Calculated properties

rhombohedral CaRhF6 (R-3) / r²SCAN / bulk modulus 17 GPa
(110) monoclinic V6C5 surface (C2/m), 4.2 Å thick / HSE / theoretical band gap 0.00 eV; vs experiment: bulk V6C5 (phase not stated): band gap = 0 eV (metallic, no gap)
tetragonal CaSc4Ni5 (P4/mmm) / r²SCAN / electrons per atom (filled shells, Sc 3d) 2.0 / band centre from the Fermi level (filled shells, Sc 3d) -2.16 eV / electrons per atom (filled shells, Ni 3d) 8.9 / band centre from the Fermi level (filled shells, Ni 3d) -1.95 eV
hexagonal Mg5Au (P-62m) / r²SCAN / resistivity times mean free path along worst axis 17.8 ×10⁻¹⁶ Ω m²
tetragonal NbMnPd6 (P4/mmm) / r²SCAN / density 10.81 g/cm³ / energy above competing phases -33 meV/atom / cohesive energy 4.73 eV/atom / states at Fermi level 0.25 per eV per atom
orthorhombic Ti6NbZn5 (Cmmm) / r²SCAN / elastic constant (C44) 87.1 GPa / elastic constant (C55) 80.4 GPa / elastic constant (C66) 1.1 GPa
orthorhombic AgIn2 (Cmmm) / r²SCAN / permittivity at 633 nm (ε1) -29 / permittivity at 633 nm (ε2) 22
orthorhombic GeSe (001) contacted by B2 TbMg (110) / r2SCAN+rVV10 with HSE06 band edges (remark: this method failed a lab check: a barrier's change between two metals on one substrate; 4f levels left out) / electron barrier 1.32 eV / hole barrier 0.00711 eV
triclinic ZnIn2Se3S (P1), absolute temperature 600 K / r2SCAN+rVV10 / lattice thermal conductivity within one 100 nm grain (a) 1.6 W/(m K) / lattice thermal conductivity within one 100 nm grain (b) 1.6 W/(m K) / lattice thermal conductivity within one 100 nm grain (c) 1.7 W/(m K)
hexagonal Ni4SiB (P-6) / r²SCAN / density 7.81 g/cm³ / energy above competing phases 33 meV/atom / cohesive energy 5.30 eV/atom / states at Fermi level 0.49 per eV per atom
(110) tetragonal BaPd4Sn2 surface (I4/mcm) / r²SCAN / work function 2.20 eV
cubic MgCu4In (F-43m) / r2SCAN with the coupling to phonons / Sommerfeld coefficient γ in r2SCAN, with any correction for spin-orbit coupling 8.47 mJ/(mol K²)
tetragonal Cs4FeSe4 (P42/nmc) / r2SCAN+rVV10 / field gradient Vzz (Cs) 6.02 ×10²¹ V/m² / field gradient's asymmetry (Cs) 0.17 / quadrupole coupling size (Cs) 0.499 MHz / highest NQR line (Cs) 0.107 MHz / field gradient Vzz (Fe) 1.31 ×10²¹ V/m² / field gradient's asymmetry (Fe) 0.00
Y4V3GaO12 (P-1) / GGA-PBEsol / density of states within about 0.4 eV of the Fermi level 0.390 states/eV per atom / spin polarisation near the Fermi level 99.27 % / largest spin moment on one atom 1.775 μB
perovskite BiInO3 (Pna21), conduction-band electrons / HSE06 + spin-orbit coupling / highest power factor over relaxation time (300 K) 13 ×10¹⁰ W/(m K² s) / highest power factor over relaxation time (600 K) 23 ×10¹⁰ W/(m K² s) / highest power factor over relaxation time (900 K) 27 ×10¹⁰ W/(m K² s)
IrPt2Cu (R-3m) / r²SCAN / reflectance (450 nm) 70 % / reflectance (550 nm) 71 % / reflectance (633 nm) 74 % / reflectance (650 nm) 75 %
tetragonal Cs2Ag2SeTe (P4mm) / SevenNet-0 (machine-learned potential) / lowest optical phonon at the zone centre (negative if imaginary) 24.90 cm⁻¹
rhombohedral RaAsH (R3m) / GGA-PBEsol (remark: doubtful) / static dielectric constant 15.8
monoclinic HgZnSe2 (Cm), uniaxial [11-20] strain of -0.75% / BEEF-vdW / volume 27.7 Å³/atom
NaCdSb (Pnma) / r2SCAN+rVV10 / electrons per atom (filled shells, Cd 4d) 10 / band centre from the valence band top (filled shells, Cd 4d) -9.24 eV / electrons per atom (filled shells, Sb 5s) 1.8 / band centre from the valence band top (filled shells, Sb 5s) -9.31 eV / electrons per atom (filled shells, Sb 5p) 4.6 / band centre from the valence band top (filled shells, Sb 5p) -2.30 eV
monoclinic RbTi2Br6 (C2/m) / r2SCAN+U+rVV10 / effective density of valence states at 300 K 3.7e+20 per cm³ / distance to the next valence band of its spin 0.44 eV / distance to the valence top of the other spin 2.07 eV
K2AgSb3O9 (Pn-3), Ag on K's site, in the growth that favours it most / r2SCAN with HSE06 band edges / formation energy with Fermi level in mid gap 0.28 eV
(10-10) trigonal PtAgBi2 surface (P-3m1), 3.8 Å thick / PET-OMat-S (machine-learned potential) / surface energy 0.42 J/m2
MgV2O4 (Imma) / GGA-PBEsol / density of states within about 0.4 eV of the Fermi level 0.462 states/eV per atom / spin polarisation near the Fermi level 80.45 % / largest spin moment on one atom 1.739 μB; vs experiment: MgV2O4 (tetragonally distorted spinel, I-4m2): ordered moment = 0.47 μB (for V, neutron diffraction)